Calculated properties

With r2SCAN+rVV10, we obtain for monoclinic hafnium zinc phosphide (HfZnP) (space group C2/c) an atomic volume of 16.7 Å³/atom.

With GGA-PBEsol, we obtain for tetragonal lanthanum cobalt lithium carbide (La2CoLiC) (space group P4/mmm) an atomic volume of 20.3 Å³/atom.

Calculations on monoclinic lanthanum copper germanide (La2Cu2Ge) (space group C2/m) with r²SCAN yield an atomic volume of 23.6 Å³/atom.

Calculations on monoclinic Ba3 S1 Se3 Sr3 Te2 (space group Cm) with GGA-PBEsol yield an atomic volume of 33.9 Å³/atom.

Calculations on β-yttrium trialuminide with MS-B86bl yield an atomic volume of 19.6 Å³/atom.

With r2SCAN+rVV10, we obtain for monoclinic manganese vanadium sulfide (Mn2VS4) (space group P21/m) an atomic volume of 17.3 Å³/atom.

Calculations on monoclinic O8 Si3 Sn1 (space group P2/m) with LDA yield an atomic volume of 8.7 Å³/atom.

With r²SCAN, we obtain for tetragonal cesium sodium bromide (CsNaBr2) (space group P4/nmm) (-1.5% biaxial strain in the (001) plane) an atomic volume of 37.3 Å³/atom.

With r²SCAN, we obtain for MnNiPtAl (space group F-43m) an atomic volume of 13.4 Å³/atom.

With GGA-PBEsol, we obtain for cubic chromium germanide (Cr7Ge) (space group Pm-3) (+1% biaxial strain in the (001) plane) an atomic volume of 11.7 Å³/atom.

With r²SCAN, we obtain for hexagonal chromium molybdenum nitride (Cr2Mo2N3) (space group P63/mmc) an atomic volume of 10.2 Å³/atom.

Calculations on monoclinic intermetallic Ca3MgAg (space group P21/m) with r²SCAN yield an atomic volume of 32.6 Å³/atom.

Calculations on cubic C1 Hf3 N3 Zr1 (space group Pm-3m) with r²SCAN yield an atomic volume of 11.9 Å³/atom.

With GGA-PBEsol, we obtain for orthorhombic N1 Nb1 O2 Sr1 (space group Ima2) (at 10 GPa) an atomic volume of 12.4 Å³/atom.

Calculations on SiC (space group P42/mnm) (-2% uniaxial strain along [100]) with PET-MAD-S 1.6 (machine-learned potential) yield an atomic volume of 10.7 Å³/atom. Measurements on unstrained SiC (27-layer polytype, R3m) find a volume of 10.34 Å³/atom (diffraction).

Calculations on trigonal Ga3 N1 P1 Sb1 (space group P3m1) with r²SCAN yield an atomic volume of 19.8 Å³/atom.

With r²SCAN, we obtain for orthorhombic F1 K1 Nb2 O6 Sr1 (space group Ima2) an atomic volume of 13.9 Å³/atom. Experiment gives F1 K1 Nb2 O6 Sr1 (Immm) a volume of 15.00 Å³/atom (298 K, diffraction).

With r2SCAN+rVV10, we obtain for triclinic C14H18N4Se2 (space group P-1) an atomic volume of 9.5 Å³/atom.

With r2SCAN+U, we obtain for orthorhombic magnesium manganese oxide (Mg11Mn2O13) (space group Immm) an atomic volume of 9.6 Å³/atom.

Calculations on cubic intermetallic NbMoGa8 (space group Pm-3m) with r²SCAN yield an atomic volume of 20.8 Å³/atom.

With rVV10, we obtain for triclinic C4 Cl4 S3 (space group P-1) (at 3 GPa) an atomic volume of 17.8 Å³/atom. When C4 Cl4 S3 (P-1) at ambient pressure is measured, the volume is 21.18 Å³/atom (180 K, diffraction).

Calculations on Ag15P4S16Cl3 (space group I-43d) (+1.5% biaxial strain in the (110) plane) with HSE yield an atomic volume of 22.5 Å³/atom. When unstrained Ag15P4S16Cl3 (I-43d) is measured, the volume is 21.49 Å³/atom (diffraction).

With r2SCAN+D3(BJ), we obtain for rhombohedral B1 S1 Ta1 (space group R-3m) an atomic volume of 13.9 Å³/atom.

Calculations on rhombohedral As2 Ga4 N1 P1 (space group R3m) (at 7.5 GPa) with GFN1-xTB (tight binding) yield an atomic volume of 19.0 Å³/atom.

Calculations on Fe3CoMnNi (space group P4mm) (-1.6% biaxial strain in the (001) plane) with PET-OMat-S (machine-learned potential) yield an atomic volume of 11.3 Å³/atom.

With r²SCAN, we obtain for rhombohedral intermetallic SrPt3Al9 (space group R32) an atomic volume of 18.1 Å³/atom.

With GGA-PBEsol, we obtain for trigonal intermetallic V2Ta (space group P-3m1) an atomic volume of 14.6 Å³/atom. Experiment gives V2Ta (Fd-3m) a volume of 15.29 Å³/atom (diffraction).

Calculations on K2Pu2F7 (space group Cmmm) with r²SCAN yield an atomic volume of 18.8 Å³/atom.

With r²SCAN, we obtain for monoclinic lanthanum osmium nitride (LaOsN3) (space group P21/c) an atomic volume of 16.7 Å³/atom.

With r2SCAN+rVV10, we obtain for C19H15N3O (space group P-1) an atomic volume of 9.2 Å³/atom.

With r²SCAN, we obtain for rhombohedral intermetallic SrRh2Ir (space group R-3m) an atomic volume of 18.5 Å³/atom.

With r²SCAN, we obtain for orthorhombic intermetallic MnPd3Au2 (space group Cmmm) an atomic volume of 15.8 Å³/atom.